HSE06 gives trigonal Cr₂S₃ a calculated band gap of 1.38 eV. In the lab, Cr2S3 (phase not stated) shows a band gap of 0.9 eV.

HSE06 predicts that cubic Sr₂NiWO₆ (Fm3̄m, cubic) has a calculated band gap of 4.51 eV. As measured, Sr2NiWO6 (I4/m) has a band gap of 3.17 eV (powder, diffuse reflectance).

HSE06 gives La₂YAlO₆ (I4/m, tetragonal) (fixed La₂ScAlO₆ cell) a calculated band gap of 4.83 eV.

r²SCAN predicts that half-Heusler MgCuBi (F-43m) has a calculated band gap of 0.00 eV.

HSE06 gives CaLaPuN₃ (P2₁/m, monoclinic) a calculated band gap of 1.31 eV.

HSE06 gives ScVSbO₆ (C2/c, monoclinic) a calculated band gap of 2.68 eV.

HSE06 predicts that MgV5O10 (P1) has a calculated band gap of 1.24 eV.

HSE12+SOC predicts that C₄H₅BrN₂O (P1̄, triclinic) (at p = 2 GPa) has a calculated band gap of 5.15 eV.

r2SCAN+rVV10 gives LiTl₂AsBr₆ (R3̄, rhombohedral) a calculated band gap of 2.75 eV.

r2SCAN+rVV10 predicts that Li3RaSb2 (C2/m) has a calculated band gap of 0.27 eV.

r2SCAN+D4 predicts that hexagonal GeSb₄Te₇ (P3̄m1, trigonal) (remark: without spin-orbit coupling) has a calculated band gap of 0.36 eV. As measured, GeSb4Te7 (amorphous) has an optical gap of 0.5 eV (film, optical transmission).

r2SCAN+rVV10 gives Sc2SbTe5 (P-3m1) (remark: without spin-orbit coupling) a calculated band gap of 0.35 eV.

HSE06 gives InTaF₆ (R3̄m, rhombohedral) a calculated band gap of 4.82 eV.

HSE06 predicts that Mg₃Al₃N₅ (R3̄m, rhombohedral) has a calculated band gap of 2.57 eV.

r2SCAN+U predicts that Rb₂Ni₂TeO₆ (C2/m, monoclinic) has a calculated band gap of 3.09 eV.

r²SCAN predicts that NbAsS (Immm, orthorhombic) (uniaxial strain ε = -3% along [001]) has a calculated band gap of 0.00 eV.

PBE0 gives chalcopyrite CdSnP2 (I-42d) (on the r2SCAN+rVV10 structure) a calculated band gap of 1.80 eV. As measured, CdSnP2 (I-42d) has a band gap of 1.17 eV (chalcopyrite, direct, lowest interband transition A).

r2SCAN+rVV10 predicts that GaSi₂Se (P3̄m1, trigonal) has a calculated band gap of 1.13 eV.

HSE06 predicts that Co₂NiPd₆ (Fmmm, orthorhombic) has a calculated band gap of 0.00 eV.

r2SCAN+rVV10 gives Sr6Sb3P (P21/c) a calculated band gap of 1.23 eV.

HSE06 gives Ca₂Ti₂SnSiO₁₀ (C2, monoclinic) (+2.25% (010) biaxial strain) a calculated band gap of 4.33 eV.

r2SCAN+rVV10 predicts that CsUS3 (P63/mmc) has a calculated band gap of 0.88 eV.

PBEsol gives the (11-20) surface of Ni2CuAl4 (R3m) (5.5 Å film) a calculated band gap of 0.00 eV.

HSE06 gives TlCuHfTe₃ (P2₁/m, monoclinic) a calculated band gap of 0.70 eV.

r2SCAN+U gives NaLaCo₂O₅ (P2₁/m, monoclinic) (NM calculation) a calculated band gap of 2.58 eV.

HSE06 gives BaAl₄Se₇ (Pc, monoclinic) a calculated band gap of 3.48 eV.

r²SCAN predicts that NaRh₄Ge₆ (I4̄2m, tetragonal) has a calculated band gap of 0.00 eV.

r²SCAN gives Rb₇Au₅H₂ (Immm, orthorhombic) a calculated band gap of 0.00 eV.

r2SCAN+rVV10 gives Ba₂BiRhO₅ (Cmcm, orthorhombic) a calculated band gap of 0.00 eV.

HISS+SOC predicts that a (100) slab of TaPd₂ (Immm, orthorhombic) (slab thickness = 4.3 Å) has a calculated band gap of 0.00 eV.

r2SCAN0 predicts that Cd₂Hg₄S₃Se₃ (P3m1, trigonal) has a calculated band gap of 1.20 eV.

HSE06 gives BaSn₃S₆ (P2₁/m, monoclinic) a calculated band gap of 1.14 eV.